Simulation summary

According to r²SCAN+rVV10, LuHf₂Ru₃Si₃ (space group Amm2, orthorhombic) has a ρ of 10.81 g/cm3, an energy relative to the most stable decomposition products of 3 meV per atom, an atomization energy per atom of 6.80 eV atom⁻¹ and a D(EF) of 0.25 per eV per atom.

According to r2SCAN, MoO₂Cl₂·H₂O (space group P2₁/m, monoclinic) has a mean atomic volume of 15.7 Å³ per atom. Measurements on MoH2Cl2O3 (Pmn21) find a volume of 15.51 Å³/atom (diffraction).

According to r²SCAN+rVV10, Na₂AlBS₄ (space group C2, monoclinic) has a theoretical smallest valence-to-conduction band separation at the same k-point of 4.24 eV.

According to SCAN, half-Heusler LuPtSb (space group F-43m) has a mean atomic volume of 22.2 Å³ per atom.

According to PBE, δ-TiCu (space group P4/mmm) has a mean atomic volume of 14.4 Å³ per atom. Measurements on TiCu (P4/mmm) find a volume of 14.08 Å³/atom (diffraction).

At the r²SCAN+rVV10 level, CaZn₂As₂ (space group P3̄m1, trigonal) shows a ρ of 5.19 g/cm3, an energy relative to the most stable decomposition products of -96 meV per atom and an atomization energy per atom of 3.14 eV atom⁻¹. Measurements on CaZn2As2 (P-3m1) find a density of 5.06 g/cm³ (CaAl2Si2 type, X-ray density, X-ray diffraction).

According to PBE0, MgHfF₆ (space group P312, trigonal) has a ΔHf of -3.86 eV atom⁻¹.

According to spin-polarised G₀W₀@HSE06 (with PBE+U's spin-orbit coupling added), ilmenite-type MnGeO3 (space group R-3) (start: HSE06) has a QP band gap Eg (G0W0/HSE06, with SOC) of 4.70 eV, a conduction band edge spin splitting (HSE06+G0W0 with SOC) of 0.00 eV and an offset of the lowest unoccupied d level above the conduction band edge from HSE06-based G₀W₀ including spin-orbit coupling of 2.50 eV.

According to HSE06@PBE, KMgBi (space group P4/nmm, tetragonal) has a theoretical Eg^dir of 1.074 eV. When it is measured, the band gap is 0.02 eV (single crystal, 5.2 K, scanning tunnelling spectroscopy).

According to PBEsol, the (11-20) surface of WC-type MoN (space group P-6m2) (5.7 Å film) has a surface energy γ of 2.24 J m⁻².

At the LDA level, Sb substituting for Si (site 4 of 4) in ZrTiSi4 (space group Amm2) (1 in 20) (remark: doubtful: it includes the strain energy of another functional's geometry) shows a substitution energy E_sub of 1.22 eV.

According to r2SCAN, Nb₂C (niobium hemicarbide) (space group P3̄m1, trigonal) has an electron-phonon resistivity at 300 K of 22.9 uOhm cm. Measurements on Nb2C (hcp, P63/mmc) find a resistivity of 65 μΩ cm (298 K).

According to PBEsol, cubic argentous oxide (space group Pn3̄m, cubic) (at 12 GPa) has a mean atomic volume of 15.6 Å³ per atom. In experiments on Ag2O (Pn-3m) at ambient pressure, the volume is 17.50 Å³/atom (diffraction).

At the DD-r²SCANH with spin-orbit coupling level, Li₂ZnTiO₄ (space group I4̄, tetragonal) shows a theoretical bandgap energy of 7.37 eV.

According to r2SCAN, SmZrF₇ (space group P2₁/c, monoclinic) has an εs of 7.5.

According to PBE+D3, an atomically thin sheet of SnSSe (space group P3m1, trigonal) (number of layers: 4) has a cleavage energy Ecl of 0.33 J m⁻².

According to r2SCAN, Mn₅Se₆ (space group R3̄m, rhombohedral) has a ΔHf of -0.81 eV atom⁻¹.

At the r²SCAN+rVV10 level, BaPbBiSb (space group Pmmm, orthorhombic) shows a net spin moment of 0.00 μ_B/atom.

At the PET-OMAD-S (machine-learned potential) level, NiRh₃Al₄ (space group Im3̄m, cubic) shows an incompressibility of 183 GPa.

At the r2SCAN level, ScInS₂ (space group P6₃/mmc, hexagonal) shows an effective mass of electrons of 0.54 m₀.

According to PBEsol, a Bi atom occupying a Nb lattice site (Bi_{Nb}) in NbP₂O₇ (niobium(IV) diphosphate) (space group Pa3̄, cubic) (1 out of 4) has a unit-cell edge length a of 8.381 Å, an average distance from the dopant site to its 6 nearest neighbors of 2.326 Å and a ΔV/V (per-atom volumes) of 0.974 %.

According to r²SCAN+D4, GaAlBr₄ (space group Pnna, orthorhombic) has a ΔHf of -1.05 eV atom⁻¹.

At the r²SCAN, of the electrons alone, at long wavelengths level, MgIn₂Se₄ (magnesium indium selenide) (space group P2₁/m, monoclinic) shows a birefringence magnitude of 0.117 and an index of refraction of 2.524.

According to PBEsol, rock-salt strontium monotelluride has an orientationally averaged effective hole mass (harmonic average) of 0.328 m₀, a modulus of rigidity (Hill average) of 21.92 GPa, a Young's modulus (Voigt–Reuss–Hill average) of 54.61 GPa, a C11 of 86.60 GPa and a C12 of 10.35 GPa.